Calculated properties

vanadium boride VB [Pnma] | DFT-r2SCAN | mean atomic volume: 9 Å³ per atom [measured: VB (Cmcm): volume 9.16 Å³/atom (295 K, diffraction)]
Cu2SiO3 [Cmc21] | DFT-HSE06 | mean atomic volume: 13 Å³ per atom
strontium aluminum arsenide Sr3Al2As4 [C2/c] | DFT-r2SCAN | mean atomic volume: 27 Å³ per atom
Mg-Zn-Ga compound Mg6ZnGa [Pm-3] | r²SCAN+D3(BJ) | mean atomic volume: 20 Å³ per atom
NaCl-type SrS | MACE-MPA-0 (a learned potential that was trained on PBE), at its own relaxed structure and not DFT's | mean atomic volume: 28 Å³ per atom [measured: volume 27.27 Å³/atom (diffraction)]
LaLiSTe [R-3m], -0.75% biaxial strain in the (10-10) plane | DFT-PBEsol | mean atomic volume: 27 Å³ per atom
Sc4AlSiNO8 [P21/c] | DFT-r2SCAN | mean atomic volume: 11 Å³ per atom
tetragonal zircon BiVO4 [I41/amd] | DFT-PBE | mean atomic volume: 15 Å³ per atom [measured: volume 14.63 Å³/atom (diffraction)]